Calculated properties

According to r²SCAN, MgCu2Zn4 (space group No. 139) has a distance between nearest copper atoms of 2.45 Å, a distance between nearest zinc atoms of 2.49 Å and a closest Mg–Zn contact distance of 2.74 Å.
According to r²SCAN, Y3Ni6Zn5 (space group No. 71) has a bare conduction-electron plasma energy Ep of 3.55 eV, a smallest principal value of unscreened ħω_p of 3.12 eV, a lowest plasmon energy of 13.54 eV, a −ε′/ε″ (633 nm) of 0.30, a solar absorptance αs (opaque) of 36 % and a light transmittance τv of a 10 nm layer of 25 %.
At the PBEsol level, CaAlInO4 (space group No. 11) shows a conduction-band effective mass of 0.35 m_0.
At the PBEsol level, La2FeRh4B4 (space group Fmmm) shows a modulus of rigidity of 101 GPa and an elastic modulus of 258 GPa.
At the r²SCAN level, amorphous Fe30Co28Ni22Zr20 (remark: a learned potential made the glass) shows a constant-volume specific heat (harmonic approximation, 100 K) of 0.232 J/(g K), a constant-volume specific heat (harmonic approximation, 150 K) of 0.301 J/(g K), a constant-volume specific heat (harmonic approximation, 200 K) of 0.334 J/(g K), a constant-volume specific heat (harmonic approximation, 250 K) of 0.352 J/(g K), a constant-volume specific heat (harmonic approximation, 300 K) of 0.362 J/(g K) and a constant-volume specific heat (harmonic approximation, 400 K) of 0.373 J/(g K).
At the N12 level, MgZr3N (space group No. 221) shows an intraband plasma frequency ωp (isotropic average) of 3.571 eV, an orientationally averaged ρλ figure of merit of 17.26 10⁻¹⁶ Ω m², a Poisson's ratio (Hill) of 0.237, a polycrystalline longitudinal elastic wave velocity vl of 6.619 km/s, an aggregate shear-wave velocity VS of 3.887 km/s and an elastic Debye temperature θD of 490.0 K.
According to r²SCAN+rVV10, Ba2GeTe3 (space group C2/c) has a ⟨V_Bader⟩(Ba) of 29.4 Å^3, a ⟨V_Bader⟩(Ge) of 24.6 Å^3 and a ⟨V_Bader⟩(Te) of 49.6 Å^3.
At the HSE06 with spin–orbit coupling level, holes in LaYO3 (space group P21/m) shows a max. power factor/τ (T = 300 K) of 21 ×10¹⁰ W/(m K² s), a max. power factor/τ (T = 600 K) of 33 ×10¹⁰ W/(m K² s) and a max. power factor/τ (T = 900 K) of 38 ×10¹⁰ W/(m K² s).
At the PET-MAD-S 1.6 (machine-learned potential) level, HfTa4Sb4 (space group No. 87) shows an elastic Debye temperature θD of 267.9 K.
According to r²SCAN, LuHSe (space group P-6m2) has a ΔHf of -1.6 eV atom⁻¹.
At the r²SCAN level, K2Cd3O4 (space group No. 15) shows an E above hull of 15 meV atom⁻¹, an energy of cohesion of 3.07 eV atom⁻¹ and a density of 5.13 g/cm³.
According to MACE-MPA-0 (machine-learned potential), Zn substituting for Cu in CaMg2Cu2 (space group I4/mmm) (1 in 10) has a substitution energy of -0.2 eV.
At the HSE06 level, MnF3 (space group C2/c) shows a calculated minimum direct band gap of 2.38 eV.
At the r²SCAN+U and HSE06 level, NiTi4(PO4)6 (space group R-3) shows a highest polar longitudinal optical phonon frequency of 1297 cm^-1.
At the r²SCAN level, Ca3La3Pd4 (space group No. 38) shows a distance between nearest palladium atoms of 2.97 Å, a closest Ca–Pd contact distance of 3.10 Å and a closest La–Pd contact distance of 3.11 Å.
At the HSE06 level, LiGaCl4 (space group I-4) shows a calculated bandgap energy of 6.4 eV.
According to OFR2, Co4LiIn3 (space group No. 123) has a DOS near EF (about ±0.2 eV) of 0.618 states/eV per atom, a near-EF spin polarization of -10.38 % and a largest local spin magnetic moment μ_spin of 1.460 μ_B.
According to r²SCAN, Ca2MgAu6 (space group No. 164) has a mean Bader effective charge QB of Ca of 1.47 e, a mean Bader effective charge QB of Mg of 1.58 e and a mean Bader effective charge QB of Au of -0.75 e.
According to HSE06+D3(BJ), Bi substituting for Re in Nb2WReSe8 (space group Pmm2) (1 in 4) (remark: doubtful: the cell isn't fully relaxed) has a substitution energy of 1.3 eV.
According to rev-vdW-DF2, boron monosulfide (space group No. 160) has an average volume per atom of 14 Å3/atom.
At the r²SCAN level, Al2SiB2 (space group No. 185) shows a total magnetic moment per atom of 0.0 μ_B/atom.
At the r²SCAN+rVV10 with HSE06 band edges level, substitutional Sc on the Hf site (Sc_Hf) in hafnium tetraiodide (space group No. 15) (growth conditions most conducive to defect formation) (remark: further charges may be stable) shows a ΔEf(q = +1) with the Fermi energy at the VBM of 1.63 eV, a ΔEf(q = 0) with the Fermi energy at the VBM of 1.38 eV and a ΔEf(q = -1) with the Fermi energy at the VBM of 2.57 eV.
At the r²SCAN level, ScSbNi2O6 (space group No. 146) ((11-20) biaxial strain, ε∥ = -1.5%, ε⊥ = 0) (remark: not the ground state) shows a softest optical mode frequency at q = 0 (negative if unstable) of 183.2 cm^-1.
According to r²SCAN, Mg3Ni20B6 (space group No. 225) has a C11 of 337 GPa, a C12 of 154 GPa and a C44 of 99.3 GPa.
According to r²SCAN+rVV10, AgGeO3 (space group No. 51) has a Pugh's ductility index (B/G) of 1.70, a vl of 3.89 km/s, a S-wave velocity VS of 2.23 km/s, a Debye velocity of 2.48 km/s, a Debye temp. of 316 K and a minimum phonon thermal conductivity of 0.85 W/m·K.
According to PBEsol with spin–orbit coupling, L10 AgAu (space group P4/mmm) has a plasma energy ħω_p along a of 8.0 eV and a ħω_p,c of 8.2 eV. In the lab, Au0.5Ag0.5 (alloy, Fm-3m) shows a plasma energy of 9.02 eV (film, Drude term of a Drude plus two-critical-point model).
According to LDA, CaLuS2 (space group No. 123) has an average volume per atom of 19 Å3/atom.
At the r²SCAN+U level, Ra2TiTaO6 (space group No. 139) shows an E above hull of 0.0 meV atom⁻¹, a density of 9.11 g/cm³ and a spin-orbit-corrected formation energy per atom of -3.286 eV atom⁻¹.
At the r²SCAN level, Rh4B3 (space group No. 166) shows a ⟨V_Bader⟩(Rh) of 14.2 Å^3 and a ⟨V_Bader⟩(B) of 6.5 Å^3.
At the HSE06 level, TaVAu6 (space group No. 65) (remark: doubtful: the run may have ended in a false, metastable or unconverged electronic or spin state) shows a softest optical mode frequency at q = 0 (negative if unstable) of -25.85 cm^-1.
According to r²SCAN, amorphous Zn–Mg–In–O (35.9 at.% Zn, 9.8 at.% Mg, 3.4 at.% In and 50.9 at.% O) (remark: a learned potential made the glass) has a DC dielectric constant of 11.803.
According to WC, Cr2GaN (space group No. 160) (FM) has a DOS near EF (about ±0.4 eV) of 1.069 states/eV per atom and a largest local spin magnetic moment μ_spin of 0.000 μ_B. In experiments on Cr2GaN (P63/mmc), the ordered moment is 1.56 μB (for Cr, 6 K, neutron powder diffraction).